We ran r2SCAN+rVV10, harmonic, at constant volume on 1T-TiSeS (P3m1) and found that its C$_V$(298 K) from r2SCAN harmonic phonons is 69.0 J/(mol K).
We ran GGA-PBEsol on C$_2$TaTi (P4/mmm) and found that its standard entropy at 298.15 K is 64.48 J/(mol K).
When YMn7O12 (Im-3) is calculated with PBEsol, harmonic, at constant volume, the harmonic lattice specific heat at 298 K computed with the PBEsol functional is 394 J/(mol K).
When Na2NiIrH6 (Fm-3m) (element: H) is calculated with a learned potential, harmonic, on a structure that the potential relaxed and DFT didn't, the upper-to-lower edge frequency ratio of the lowest phonon band gap (machine-learning potential, 1 if no gap) is 1.05, the MLIP zero-point energy E$_{ZPE}$ is 129.6 meV atom⁻¹, the MLIP vibrational entropy S$_{vib}$ at 298 K is 144 J/(mol K), the octahedral tilt frequency ω$_{tilt}$ (MLIP, negative if imaginary) is 476 cm⁻¹, the average vibrational frequency of H from a machine-learning potential is 1045 cm⁻¹ and the one-dimensional root-mean-square displacement of hydrogen at 298 K (MLIP) is 0.156 Å.
When I$_2$KTl (P4/mmm) (element: Tl) is calculated with PBEsol, harmonic, the top-to-bottom frequency ratio of the lowest-lying gap in the PBEsol phonon spectrum (1 when there is no gap) is 1, the PBEsol zero-point energy is 10.7 meV atom⁻¹, the phonon entropy at 298 K calculated with the PBEsol functional is 240.0 J/(mol K), the harmonic lattice specific heat at 298 K computed with the PBEsol functional is 99.2 J/(mol K), the normalized first moment of the Tl partial phonon DOS (PBEsol) is 32 cm⁻¹ and the 1D u$_{rms}$ (Tl, 298 K, PBEsol) is 0.228 Å.
When AlIn$_3$P$_4$ (P$\bar{4}$m2) is calculated with PET-OMAD-S (machine-learned potential), the minimum optical phonon frequency ω$_{min}$ at the Γ point (imaginary modes negative) is 60.31 cm⁻¹, the linear CTE α$_{avg}$ (300 K) is 4.732 ppm/°C, the overall Grueneisen parameter (T = 300 K) is 0.646, the constant-pressure heat capacity (Cp) at room temperature is 178.00 J/(mol K) and the standard entropy at 298.15 K is 236.96 J/(mol K).
When Cs3RbBr4 (Pm-3m) is calculated with GGA-PBE, the linear CTE α$_{avg}$ (300 K) is 45.17 ppm/°C, the overall Grueneisen parameter (T = 300 K) is 1.728, the constant-pressure heat capacity (Cp) at room temperature is 212.16 J/(mol K) and the standard entropy at 298.15 K is 477.12 J/(mol K).
When Ga$_6$NiU$_2$ (Fm$\bar{3}$m) is calculated with PBEsol, quasi-harmonic to first order, at constant pressure, with the electrons' part, if any, the isobaric heat capacity C$_p$ at room temperature (PBEsol) is 225.9 J/(mol K).
When Be$_3$Ir$_2$Ni (Cmcm) (element: Ni) is calculated with a learned potential, harmonic, on a structure that the potential relaxed and DFT didn't, the upper-to-lower edge frequency ratio of the lowest phonon band gap (machine-learning potential, 1 if no gap) is 1.66, the MLIP zero-point energy E$_{ZPE}$ is 58.3 meV atom⁻¹, the MLIP vibrational entropy S$_{vib}$ at 298 K is 130.8 J/(mol K), the average vibrational frequency of Ni from a machine-learning potential is 215 cm⁻¹ and the one-dimensional root-mean-square displacement of nickel at 298 K (MLIP) is 0.061 Å.
When Heusler GeLiPd$_2$ is calculated with DFT-LDA, the minimum optical phonon frequency ω$_{min}$ at the Γ point (imaginary modes negative) is 132.9 cm⁻¹, the linear CTE α$_{avg}$ (300 K) is 14.38 ppm/°C, the overall Grueneisen parameter (T = 300 K) is 2.316, the constant-pressure heat capacity (Cp) at room temperature is 94.44 J/(mol K) and the standard entropy at 298.15 K is 130.96 J/(mol K).
When Be$_3$GaLiS$_5$ (P1) is calculated with PBEsol, harmonic, at constant volume, the harmonic lattice specific heat at 298 K computed with the PBEsol functional is 195 J/(mol K).
We ran PBEsol, quasi-harmonic to first order, at constant pressure, with the electrons' part, if any on Ni2SnP (Pnma) and found that its isobaric heat capacity C$_p$ at room temperature (PBEsol) is 93.2 J/(mol K).
We ran PET-OMAD, quasi-harmonic to first order, at constant pressure (on a structure that the potential relaxed and DFT didn't) on marcasite ruthenium diphosphide (RuP2) and found that its MLIP-predicted specific heat at constant pressure at room temperature is 63.0 J/(mol K).
We ran PET-OMAD-S (machine-learned potential) on C$_2$MoW (P$\bar{3}$m1) and found that its minimum optical phonon frequency ω$_{min}$ at the Γ point (imaginary modes negative) is 165.5 cm⁻¹, its linear CTE α$_{avg}$ (300 K) is 5.172 ppm/°C, its linear thermal expansion coefficient perpendicular to the c axis at room temperature is 6.653 ppm/°C, its linear thermal expansion coefficient parallel to the c axis at room temperature is 2.209 ppm/°C, its overall Grueneisen parameter (T = 300 K) is 1.876 and its constant-pressure heat capacity (Cp) at room temperature is 73.64 J/(mol K).
We ran GGA-PBEsol on alpha-quartz silica (SiO2) (remark: doubtful: the k-mesh, or the interpolation on it, may be too coarse) and found that its linear CTE α$_{avg}$ (300 K) is 14.20 ppm/°C, its linear thermal expansion coefficient perpendicular to the c axis at room temperature is 15.58 ppm/°C, its linear thermal expansion coefficient parallel to the c axis at room temperature is 11.43 ppm/°C, its overall Grueneisen parameter (T = 300 K) is 0.673, its constant-pressure heat capacity (Cp) at room temperature is 45.60 J/(mol K) and its standard entropy at 298.15 K is 44.25 J/(mol K). In experiments on it, the linear thermal expansion coefficient is 14 10⁻⁶/K (quartz, 293 to 473 K), the linear thermal expansion coefficient is 13.37 10⁻⁶/K (quartz, in the basal plane, 273 to 353 K), the linear thermal expansion coefficient is 14 10⁻⁶/K (low quartz, along c, 273 to 833 K), the Grüneisen parameter is 0.703 (alpha-quartz, 298 K), the heat capacity is 44.4 J/(mol K) (298.15 K, evaluated compilation) and the standard entropy is 41.4 J/(mol K) (quartz, 298 K, calorimetry).
We ran a learned potential, harmonic, on a structure that the potential relaxed and DFT didn't on La2SeS2 (Pnma) and found that its upper-to-lower edge frequency ratio of the lowest phonon band gap (machine-learning potential, 1 if no gap) is 1, its MLIP zero-point energy E$_{ZPE}$ is 29.6 meV atom⁻¹ and its MLIP vibrational entropy S$_{vib}$ at 298 K is 173.5 J/(mol K).
We ran GGA-PBEsol on Ti3CdC (Pm-3m) and found that its minimum optical phonon frequency ω$_{min}$ at the Γ point (imaginary modes negative) is 162.1 cm⁻¹, its linear CTE α$_{avg}$ (300 K) is 6.509 ppm/°C, its overall Grueneisen parameter (T = 300 K) is 1.281, its constant-pressure heat capacity (Cp) at room temperature is 107.40 J/(mol K) and its standard entropy at 298.15 K is 123.20 J/(mol K).
We ran GGA-PBEsol on RuCoNiAl3 (P4mm) and found that its minimum optical phonon frequency ω$_{min}$ at the Γ point (imaginary modes negative) is 140.0 cm⁻¹, its linear CTE α$_{avg}$ (300 K) is 9.228 ppm/°C, its overall Grueneisen parameter (T = 300 K) is 1.743, its constant-pressure heat capacity (Cp) at room temperature is 135.06 J/(mol K) and its standard entropy at 298.15 K is 142.08 J/(mol K).
We ran r2SCAN+rVV10, harmonic, at constant volume on nevskite (BiSe) (P-3m1) and found that its C$_V$(298 K) from r2SCAN harmonic phonons is 48.8 J/(mol K). Experiment gives it a heat capacity of 55.5 J/(mol K) (298.15 K).
When Li2MnZr2Cl12 (P312) is calculated with a learned potential, quasi-harmonic to first order, at constant pressure, on a structure that the potential relaxed and DFT didn't, the MLIP-predicted specific heat at constant pressure at room temperature is 408 J/(mol K).
When AlIn$_2$Sb$_3$ (Imm2) is calculated with GGA-PBEsol, the minimum optical phonon frequency ω$_{min}$ at the Γ point (imaginary modes negative) is 41.76 cm⁻¹, the linear CTE α$_{avg}$ (300 K) is 4.635 ppm/°C, the overall Grueneisen parameter (T = 300 K) is 0.534, the constant-pressure heat capacity (Cp) at room temperature is 142.74 J/(mol K) and the standard entropy at 298.15 K is 244.44 J/(mol K).
We ran PET-OMAD-S (machine-learned potential) on L12 ScPt3 (Pm-3m) and found that its minimum optical phonon frequency ω$_{min}$ at the Γ point (imaginary modes negative) is 127.2 cm⁻¹, its linear CTE α$_{avg}$ (300 K) is 11.24 ppm/°C, its overall Grueneisen parameter (T = 300 K) is 2.646, its constant-pressure heat capacity (Cp) at room temperature is 97.72 J/(mol K) and its standard entropy at 298.15 K is 143.64 J/(mol K).
We ran GGA-PBEsol on rock salt sodium fluoride (NaF) (Fm$\bar{3}$m) and found that its linear CTE α$_{avg}$ (300 K) is 31.92 ppm/°C, its overall Grueneisen parameter (T = 300 K) is 1.575, its constant-pressure heat capacity (Cp) at room temperature is 47.22 J/(mol K) and its standard entropy at 298.15 K is 51.20 J/(mol K). Experiment gives it a linear thermal expansion coefficient of 32.2 10⁻⁶/K (powder, 303 K, X-ray diffraction), a Grüneisen parameter of 1.51 (298 K), a heat capacity of 46.9 J/(mol K) (300 K) and a standard entropy of 50.2 J/(mol K) (298 K).
We ran a learned potential, harmonic, at constant volume, on a structure that the potential relaxed and DFT didn't on AlF$_{12}$LiMg$_2$Na$_4$ (R3) and found that its harmonic heat capacity at 298 K by a learned potential is 412 J/(mol K).
When Li3TmZn5 (P-3m1) is calculated with r2SCAN, quasi-harmonic to first order, at constant pressure, with the electrons' part, if any, the r2SCAN isobaric heat capacity at room temperature is 216.0 J/(mol K).
When lonsdaleite germanium (Ge) is calculated with PET-OMAD-S (machine-learned potential), the standard entropy at 298.15 K is 33.19 J/(mol K). Measurements on Ge (cubic, Fd-3m) find a standard entropy of 31.09 J/(mol K) (298.15 K).
We ran PET-MAD, harmonic, at constant volume, on a structure that the potential relaxed and DFT didn't on As$_4$Au$_3$La$_3$ (C2/m) and found that its harmonic heat capacity at 298 K by a learned potential is 243 J/(mol K).
When Ga2O3 (Cc) is calculated with r2SCAN, harmonic, at constant volume, the C$_V$(298 K) from r2SCAN harmonic phonons is 91.5 J/(mol K). In experiments on Ga2O3 (monoclinic, C2/m), the heat capacity is 92.11 J/(mol K) (298 K).
When RbLa3O5 (R3m) is calculated with r2SCAN, harmonic, the edge wavenumber ratio ν$_{high}$/ν$_{low}$ for the first gap in the r2SCAN lattice vibration spectrum (1 in the absence of a gap) is 1.05, the r2SCAN zero-point vibrational energy is 42.2 meV atom⁻¹ and the vibrational entropy S$_{vib}$ at 298 K (r2SCAN) is 266.4 J/(mol K).
When Cu$_3$S$_3$Sb (R3m) (element: Cu) is calculated with PET-OMAD, harmonic (on a structure that the potential relaxed and DFT didn't), the upper-to-lower edge frequency ratio of the lowest phonon band gap (machine-learning potential, 1 if no gap) is 1.43, the MLIP zero-point energy E$_{ZPE}$ is 35.4 meV atom⁻¹, the MLIP vibrational entropy S$_{vib}$ at 298 K is 238.7 J/(mol K), the harmonic heat capacity at 298 K by a learned potential is 159.6 J/(mol K), the average vibrational frequency of Cu from a machine-learning potential is 132 cm⁻¹ and the one-dimensional root-mean-square displacement of copper at 298 K (MLIP) is 0.134 Å. In the lab, Cu3S3Sb (phase not stated) shows a standard entropy of 269.5 J/(mol K) (298 K, EMF).
When rock-salt CaTe (Fm-3m) is calculated with PET-OMAD-S (machine-learned potential), the linear CTE α$_{avg}$ (300 K) is 13.77 ppm/°C, the overall Grueneisen parameter (T = 300 K) is 1.313, the constant-pressure heat capacity (Cp) at room temperature is 49.00 J/(mol K) and the standard entropy at 298.15 K is 80.66 J/(mol K). In experiments on it, the standard entropy is 77 J/(mol K) (cubic).
We ran harmonic phonons (r2SCAN+U, with PBEsol+U's Born charges) on CoCuLi$_2$O$_4$ (R$\bar{3}$m) and found that its lattice vibrational entropy at 298 K from r²SCAN+U harmonic phonons is 112.8 J/(mol K), its lowest phonon frequency at cell-doubling wave vectors (r2SCAN+U, negative if imaginary) is 58 cm⁻¹, its ratio of upper to lower edge of the lowest phonon band gap (r2SCAN+U, 1 if no gap) is 1, its highest Γ-point phonon frequency without LO-TO splitting (r2SCAN+U) is 644 cm⁻¹, its lowest phonon frequency ω$_{min}$ in r2SCAN+U (negative if imaginary, otherwise set to 0) is 0 cm⁻¹ and its softest zone-centre optic mode frequency (r²SCAN+U, negative when imaginary) is 85 cm⁻¹.